First-principles data

When Ba2CaHgO4 (space group P4/mmm) is calculated with r2SCAN meta-GGA, the density is 5.66 g/cc, the energy relative to the most stable decomposition products is 130 meV atom⁻¹ and the cohesive energy is 4.50 eV/atom. When SrMnTeO6 (space group #149) is calculated with r2SCAN+U, the density is 5.01 g/cc and the energy relative to the most stable decomposition products is -72 meV atom⁻¹. When Lu5Y2Pd4Ag2 (space group #139) is calculated with r2SCAN meta-GGA, the density is 9.89 g/cc, the energy relative to the most stable decomposition products is 24 meV atom⁻¹, the cohesive energy is 4.65 eV/atom and the electronic density of states at the Fermi level N(EF) is 0.59 per eV per atom. When MgCrSiO4 (space group #74) is calculated with r2SCAN+rVV10, the density is 4.06 g/cc, the energy relative to the most stable decomposition products is 146 meV atom⁻¹ and the cohesive energy is 5.78 eV/atom. When CuHAsO4 (space group Pc) is calculated with r2SCAN meta-GGA, the density is 4.11 g/cc, the energy relative to the most stable decomposition products is 45 meV atom⁻¹ and the cohesive energy is 3.98 eV/atom. We ran r2SCAN meta-GGA on ZrMnFe4 (space group #216) and found that its density is 7.42 g/cc, its cohesive energy is 4.71 eV/atom and its electronic density of states at the Fermi level N(EF) is 0.87 per eV per atom. We ran r2SCAN+rVV10 on NaLiBeO2 (space group #57) and found that its density is 2.69 g/cc, its energy relative to the most stable decomposition products is 36 meV atom⁻¹ and its cohesive energy is 4.69 eV/atom. We ran r2SCAN meta-GGA on Ra2ZnWO6 (space group #225) and found that its density is 9.44 g/cc, its energy relative to the most stable decomposition products is 8 meV atom⁻¹ and its cohesive energy is 5.55 eV/atom. When TiMoP (space group #189) is calculated with r2SCAN meta-GGA, the density is 6.78 g/cc, the energy relative to the most stable decomposition products is -117 meV atom⁻¹, the cohesive energy is 5.56 eV/atom and the electronic density of states at the Fermi level N(EF) is 0.34 per eV per atom. When h-ZrRuP (space group #189) is calculated with r2SCAN meta-GGA, the density is 8.12 g/cc, the energy relative to the most stable decomposition products is 17 meV atom⁻¹, the cohesive energy is 6.33 eV/atom and the electronic density of states at the Fermi level N(EF) is 0.76 per eV per atom. We ran r2SCAN+rVV10 on Rb3PSe4 (space group #62) and found that its density is 3.82 g/cc, its energy relative to the most stable decomposition products is -41 meV atom⁻¹ and its cohesive energy is 3.16 eV/atom. When KTaSe3 (space group #62) is calculated with r2SCAN+rVV10, the density is 5.54 g/cc, the cohesive energy is 4.56 eV/atom and the electronic density of states at the Fermi level N(EF) is 0.16 per eV per atom. When TiV2C3 (space group P-3m1) is calculated with r2SCAN meta-GGA, the density is 5.54 g/cc, the energy relative to the most stable decomposition products is 42 meV atom⁻¹, the cohesive energy is 6.83 eV/atom and the electronic density of states at the Fermi level N(EF) is 0.42 per eV per atom. We ran r2SCAN meta-GGA on Na2Zr(O2)3 (space group #157) and found that its density is 3.19 g/cc and its cohesive energy is 4.32 eV/atom. We ran DFT (PBEsol) on WRu2Pt (space group #225) and found that its density is 16.62 g/cc, its mean nearest-neighbour distance is 2.662 Å, its unit cell dimension a is 6.146 Å and its average distance from the Pt site to its 8 nearest neighbors is 2.662 Å. We ran r2SCAN+U on CoMnI4 (space group #17) and found that its density is 4.26 g/cc and its energy relative to the most stable decomposition products is 3 meV atom⁻¹. When LiClO4 (space group Cmcm) is calculated with r2SCAN+rVV10, the density is 2.69 g/cc and the cohesive energy is 3.10 eV/atom. In experiments on LiClO4 (Pnma), the density is 2.4 g/cm³. When SmSb2Te (space group #63) is calculated with r2SCAN meta-GGA, the density is 7.07 g/cc and the electronic density of states at the Fermi level N(EF) is 0.404 per eV per atom. We ran r2SCAN meta-GGA on Ca3Ni5Ga (space group #15) and found that its density is 5.69 g/cc, its energy relative to the most stable decomposition products is 15 meV atom⁻¹, its cohesive energy is 3.82 eV/atom and its electronic density of states at the Fermi level N(EF) is 0.41 per eV per atom. When RhTi4N3 (space group R-3m) is calculated with r2SCAN meta-GGA, the density is 6.40 g/cc, the cohesive energy is 6.44 eV/atom and the electronic density of states at the Fermi level N(EF) is 0.632 per eV per atom. When FeOs2O6 (space group #12) is calculated with r2SCAN+U, the density is 9.48 g/cc and the electronic density of states at the Fermi level N(EF) is 0.079 per eV per atom. When ScAlGa2O6 (space group R3) is calculated with DFT (PBEsol), the density is 5.157 g/cc, the mean nearest-neighbour distance is 1.926 Å, the unit cell dimension a is 5.022 Å, the c-axis length is 13.59 Å and the average distance from the Sc site to its 6 nearest neighbors is 2.100 Å. When B2AsN (space group #115) is calculated with DFT (PBEsol), the density is 4.863 g/cc, the mean nearest-neighbour distance is 1.772 Å, the unit cell dimension a is 2.972 Å, the c-axis length is 4.275 Å and the average distance from the N site to its 4 nearest neighbors is 1.703 Å. When antifluorite Be2C is calculated with r2SCAN meta-GGA, the density is 2.47 g/cc and the cohesive energy is 5.36 eV/atom. In the lab, it shows a density of 2.42 g/cm³ and a cohesive energy of 5.12 eV per atom (cubic, atomization energy from thermochemical data at 298 K). We ran r2SCAN+rVV10 on CsSnBr2Cl (space group Pmc21) and found that its density is 4.07 g/cc, its energy relative to the most stable decomposition products is 6 meV atom⁻¹ and its cohesive energy is 3.18 eV/atom. We ran r2SCAN+rVV10 on CaSnF6 (space group R-3) and found that its density is 3.78 g/cc, its energy relative to the most stable decomposition products is -71 meV atom⁻¹ and its cohesive energy is 4.73 eV/atom. We ran r2SCAN meta-GGA on Cs2KMnF6 (space group #139) and found that its density is 4.27 g/cc, its energy relative to the most stable decomposition products is -25 meV atom⁻¹ and its cohesive energy is 4.11 eV/atom. In the lab, it shows a density of 4.24 g/cm³ (powder, pycnometry). We ran DFT (PBEsol) on bct Sn (space group #139) and found that its density is 7.502 g/cc, its mean nearest-neighbour distance is 3.258 Å, its unit cell dimension a is 3.577 Å, its c-axis length is 4.108 Å and its average distance from the Sn site to its 12 nearest neighbors is 3.364 Å. Experiment gives Sn (I4/mmm) a = 3.182, c = 5.831 Å (diffraction). Experiment gives Sn (phase not stated) a density of 7.3 g/cm³ (293 K, higher of two allotrope values). When Y2AgAu2 (space group #139) is calculated with r2SCAN meta-GGA, the density is 10.14 g/cc, the energy relative to the most stable decomposition products is 58 meV atom⁻¹, the cohesive energy is 4.30 eV/atom and the electronic density of states at the Fermi level N(EF) is 0.49 per eV per atom. We ran r2SCAN+D4 on As2Xe (space group #194) and found that its density is 4.56 g/cc and its energy relative to the most stable decomposition products is 107 meV atom⁻¹. We ran r2SCAN meta-GGA on YAlC4 (space group #141) and found that its density is 3.61 g/cc, its cohesive energy is 6.38 eV/atom and its electronic density of states at the Fermi level N(EF) is 0.252 per eV per atom. When NaFe2PN4 (space group Pmn21) is calculated with r2SCAN meta-GGA, the density is 4.11 g/cc, the energy relative to the most stable decomposition products is 51 meV atom⁻¹ and the cohesive energy is 4.54 eV/atom.